DFT results

hexagonal LaIr3Zn2 (#191) by DFT (r2SCAN) => computed bandgap 0.00 eV
fcc lanthanum trihydride by r2SCAN+rVV10 => computed bandgap 0.10 eV [measured: optical gap 1.87 eV]
cubic Cs2TlYI6 (#225) by hybrid DFT (HSE06) => computed bandgap 3.88 eV
rhombohedral MgCdTe2 (#160), -1% biaxial strain in the (0001) plane by HSE06@PBE => computed bandgap 2.12 eV
orthorhombic Ge2Te3 (#22) by hybrid DFT (HSE06) => computed bandgap 1.49 eV
TiGe2O6 (Pmn21) by DFT (r2SCAN) => computed bandgap 2.12 eV
orthorhombic CrPbO4 (#65), +1% biaxial strain in the (001) plane, other dimensions held by DFT-LDA => computed bandgap 0.00 eV [measured: unstrained CrPbO4 (monazite, monoclinic P21/n, P21/c): band gap 2.3 eV (optical absorption)]
wurtzite silicon carbide, -1.5% uniaxial strain along [11-20] by GFN1-xTB (tight binding) => computed bandgap 2.58 eV [measured: unstrained SiC (2H, P63mc): band gap 3.2 eV]
Cs3RhClF5 (Cm) by QSGW => computed bandgap 7.35 eV
AlBN2 (P-4m2), +3% biaxial strain in the (001) plane by mBJ => computed bandgap 4.32 eV
Pt4SiH2 (P4/mmm) by DFT (r2SCAN) => computed bandgap 0.00 eV
Ba2BiO3I (P1) by r2SCANh => computed bandgap 4.20 eV
hexagonal Nb4VC2N3 (#187) by PBE+SOC => computed bandgap 0.00 eV
monoclinic barium bismuthate (#12) by DFT (r2SCAN) => computed bandgap 0.29 eV
ThCr2Si2-type BaRu2As2 by AM05+SOC => computed bandgap 0.00 eV [measured: band gap 0 eV (metallic, no gap)]
orthorhombic K2CuP (#63) by HSE06 with spin-orbit coupling => computed bandgap 1.88 eV
CuSeCN (P63mc) by hybrid DFT (HSE06) => computed bandgap 3.07 eV
PbSnNF, freestanding sheet, -2.4% biaxial strain in its plane by DFT (PBE) => computed bandgap 0.16 eV
α-quartz SiO2 (P3121), -0.5% biaxial strain in the (0001) plane by HSE06@PBE => computed bandgap 7.70 eV [measured: unstrained SiO2 (quartz, P3121): band gap 9.0 eV (approximate)]
Fe2MoO6 (P42/mnm) by r2SCAN+U => computed bandgap 1.90 eV
Hf2SnS3Se3, freestanding sheet, +3% biaxial strain in its plane by HSE06@PBE => computed bandgap 1.41 eV
triclinic Sb2(NH3)NH2Cl11 (#1) by r2SCAN+D3 => computed bandgap 2.62 eV
rocksalt barium sulphide (#225) by GW (G0W0@PBEsol) => computed bandgap 3.30 eV [measured: band gap 3.88 eV]
tetragonal MgInAlS4 (#82) by DFT (r2SCAN) => computed bandgap 2.97 eV
cubic AuSn2 (#225) by DFT (r2SCAN) => computed bandgap 0.00 eV [measured: AuSn2 (Pbca): band gap 0 eV (a metal, no gap)]
monoclinic CsTa2O5(OH) (#9) by DFT (r2SCAN) => computed bandgap 4.22 eV
cubic SrCaTi2O6 (#225) by DFT (PBEsol) => computed bandgap 1.90 eV
rutile SnO2 (P42/mnm), -1% biaxial strain in the (001) plane by HSE03 => computed bandgap 2.60 eV [measured: unstrained SnO2 (rutile, P42/mnm): band gap 3.6 eV (single crystal)]
famatinite InGa3As4 by DFT (PBEsol) (remark: doubtful: the gap is so narrow that the bands may be crossed or inverted) => computed bandgap 0.12 eV [measured: In0.25Ga0.75As (alloy, F-43m): band gap 1.18 eV (film, strained on GaAs, optical measurement)]
Pb3(AsO4)2 (P21/c) by hybrid DFT (HSE06) => computed bandgap 4.69 eV
trigonal AlBP2 (#156), +0.5% biaxial strain in the (11-20) plane by DFT-LDA => computed bandgap 0.26 eV
Tl2PbTe2 (R3m) by hybrid DFT (HSE06) => computed bandgap 0.21 eV